{"formula": "NbAu3", "sg": "P4/nmm", "xc": "hybrid DFT (HSE06)", "DOS near EF (about ±0.2 eV) [states/eV per atom]": 0.494}
{"formula": "monoclinic La4Ni2InGe4", "sg": "C2/m, no. 12", "xc": "DFT (r2SCAN)", "ε2 at 0.5 eV excluding the intraband (Drude) term": 31, "ε2 at 0.75 eV excluding the intraband (Drude) term": 34, "ε2 at 1 eV excluding the intraband (Drude) term": 30, "ε2 at 1.25 eV excluding the intraband (Drude) term": 28, "ε2 at 1.5 eV excluding the intraband (Drude) term": 26, "ε2 at 2 eV excluding the intraband (Drude) term": 20}
{"formula": "Pb3CdTe4", "sg": "Cmmm", "xc": "PET-MAD-S 1.6 (machine-learned potential)", "remark": "without LO-TO splitting", "top zone-centre optical mode [1/cm]": 117}
{"formula": "orthorhombic LiEuPSe4", "sg": "Ama2, no. 40", "case": "substitutional arsenic impurity at the phosphorus site (AsP), 25% As doping", "xc": "DFT (PBEsol)", "a-axis length [Å]": 9.671, "unit-cell edge length b [Å]": 9.731, "unit-cell parameter c [Å]": 7.248, "relative change in volume per atom [%]": 0.765}
{"formula": "Dion–Jacobson layered perovskite KCa2Nb3O10", "sg": "P2_1/m, no. 11", "xc": "hybrid DFT (HSE06)", "computed band-gap energy [eV]": 3.5, "measured": "optical gap 3.5 eV (at an unstated temperature)"}
{"formula": "Zn3TeSe2", "sg": "Cc", "case": "electrons", "xc": "r²SCAN + spin-orbit coupling", "thermopower S with 1e+18 carriers/cm³ at 300 K [uV/K]": -229, "thermopower S with 1e+19 carriers/cm³ at 300 K [uV/K]": -79, "thermopower S with 1e+20 carriers/cm³ at 300 K [uV/K]": -22}
{"formula": "tetragonal Na5Nd4Si4O16F", "sg": "I-4, no. 82", "xc": "hybrid DFT (HSE06)", "electronic dielectric constant": 2.90, "index of refraction": 1.70, "n_max − n_min": 0.009, "sub-gap reflectivity R": 0.068, "electronic dipole polarizability [Å³ per formula unit]": 36.1}
{"formula": "Rb2Cu2ThTe4", "sg": "C2/m", "xc": "r²SCAN+rVV10", "mean atoms-in-molecules (AIM) basin volume for Rb [Å³]": 29.2, "mean atoms-in-molecules (AIM) basin volume for Cu [Å³]": 16.5, "mean atoms-in-molecules (AIM) basin volume for Th [Å³]": 23.3, "mean atoms-in-molecules (AIM) basin volume for Te [Å³]": 43.2}